First-principles data

Crystal	Symmetry	System	experiment	Method	Remark	Result
Li4Mg4Zn4Ta7VN20	P1	-	-	HSE06	-	D_calc 6.47 g/cm³; energy relative to competing phases 57 meV atom⁻¹
monoclinic NiCoP2O7	C2, #5	-	-	r²SCAN+U	-	magnetization M 0.00 μB per atom
cubic Na8GeAs4	Fd-3m, #227	Sb_Ge, in the growth that favours it most	-	r²SCAN with HSE06 band edges	further charges may be stable	formation energy in the +1 charge state with the Fermi level at the valence band maximum -0.15 eV; formation energy in the -1 charge state with the Fermi level at the valence band maximum 2.04 eV
orthorhombic Eu(HF2)2	Fddd, #70	-	-	r2SCAN	-	formation energy relative to the convex hull 79 meV atom⁻¹; cohesive energy (E_coh) 4.22 eV/atom; D_calc 4.40 g/cm³
monoclinic GaNbO4	C2/m, #12	+4.5% biaxial strain in the (010) plane	-	PBEsol	without LO-TO splitting	ω_max(Γ) 843 1/cm
tetragonal MnNiIrGa	I-4m2, #119	-	-	r2SCAN	-	density of states at the Fermi energy including spin-orbit interaction 0.20 per eV per atom
Ag2AlGaS4	P3m1	2 + 2 superlattice	-	PET-OMat-S (machine-learned potential)	-	ΔEf -0.53 eV/atom
triclinic C11H8Cl4N3ORe	P-1, #2	-	-	r²SCAN+rVV10 shifted to the HSE06 gap	-	computed offset of the absorption onset above the band gap 0.06 eV; direct absorption edge (α = 10 μm⁻¹) 2.09 eV; theoretical maximum power conversion efficiency of a 0.5 μm thick solar cell from direct absorption 20.9 %
monoclinic Na2Co2TeO6	C2/m, #12	-	-	r²SCAN+U	-	Vzz at the Na nucleus -0.84 ×10²¹ V/m²; quadrupole asymmetry parameter for sodium 0.66; Na NQCC (absolute value) 2.12 MHz; highest-frequency Na NQR line 1.13 MHz; Vzz at the Co nucleus 10.6 ×10²¹ V/m²; quadrupole asymmetry parameter for cobalt 0.03
orthorhombic RbCdAuS2	Pcca, #54	electron transport	-	r²SCAN with spin–orbit coupling	-	maximum S²σ/τ at 300 K 4.7 ×10¹⁰ W/(m K² s); maximum S²σ/τ at 600 K 14 ×10¹⁰ W/(m K² s); maximum S²σ/τ at 900 K 25 ×10¹⁰ W/(m K² s)
monoclinic Ca3Pd4Bi2(110) slab	C2/m, #12	8.4 Å film	-	EV93	-	work function 3.06 eV
orthorhombic LaPtGaSi	Cmcm, #63	-	-	r2SCAN	metallic, and in good metals electrons carry most of the heat	B/G ratio 1.94; longitudinal sound velocity 4.60 km s⁻¹; shear wave velocity 2.55 km s⁻¹; Debye-averaged speed of sound 2.84 km s⁻¹; Debye temperature θD 308 K; minimum lattice thermal conductivity 0.72 W m-1 K-1
tetragonal Cu2FeSnS4	I-42m, #121	-	formation enthalpy = -417.3 kJ/mol, or -0.5406 eV/atom (298.15 K, calorimetry of reaction from binary sulfides)	PET-OMat-S (machine-learned potential)	not the ground state	ΔEf -0.34 eV/atom
luzonite-type InGa3P4	P-43m, #215	phosphorus 2p core state, reference: CoP, in space group 62	-	r2SCAN	-	binding energy relative to the valence band maximum 127.87 eV; core-level shift (CLS) -1.63 eV; initial-state BE shift -2.05 eV; final-state relaxation component of ΔBE 0.42 eV
orthorhombic Ba4AgAuO	Cmcm, #63	-	-	r2SCAN	-	bare conduction-electron plasma energy Ep 2.26 eV; lowest principal unscreened plasma frequency 1.55 eV; −ε′/ε″ (633 nm) 0.33; solar absorptance at zero transmittance 49 %; T_vis of a 10 nm film 61 %; bandwidth of hyperbolic dispersion 0.00 eV
hexagonal NaCaPt6Cu2B2(10-12) slab	P6/mmm, #191	-	-	r2SCAN	-	surface energy σ 1.49 J/m2
tetragonal Hg3CdS4	I-42m, #121	-	-	r²SCAN+rVV10	-	volume per atom 25.4 Å^3/atom
monoclinic MgBeS2	Cm, #8	-	-	r2SCAN	signs depend on the cell's orientation	piezoelectric stress constant (e11) 0.25 C/m²; piezoelectric stress constant (e12) 0.01 C/m²; piezoelectric stress constant (e13) -0.16 C/m²; piezoelectric stress constant (e15) 0.06 C/m²; piezoelectric stress constant (e24) -0.24 C/m²; piezoelectric stress constant (e26) 0.00 C/m²
monoclinic GaNbSbO5	P21/c, #14	-	-	r²SCAN+rVV10	-	ΔEf -2.14 eV/atom
orthorhombic BaLaFeMoO6	Amm2, #38	couplings: orders-hse06, transition: Néel, kelvin: 300	-	HSE06 fit to orders, Monte Carlo	classical, and 596 K with the quantum factor	Néel point from a fit to magnetic orders with the HSE06 hybrid functional 345 K
orthorhombic Rb2TlI3	Immm, #71	-1.5% biaxial strain in the (001) plane	-	HISS+SOC	without LO-TO splitting	ω_max(Γ) 95 1/cm
orthorhombic SrCa2WN4	Pbca, #61	-	-	r2SCAN	-	high-frequency dielectric constant ε∞ 4.89; lattice contribution to the static dielectric constant 8.39; refractive index n 2.21; double refraction 0.038; normal-incidence reflectance below the band gap 0.142; electronic polarizability 18.0 Å³ per formula unit
Al7Te8I3Cl2	P1	-	-	r²SCAN+D4	-	volume per atom 33.5 Å^3/atom
amorphous B0.62La0.24Si0.07Ti0.07O1.57	-	-	-	r²SCAN+rVV10	a learned potential made the glass	high-frequency dielectric constant 3.03; static dielectric constant 10.5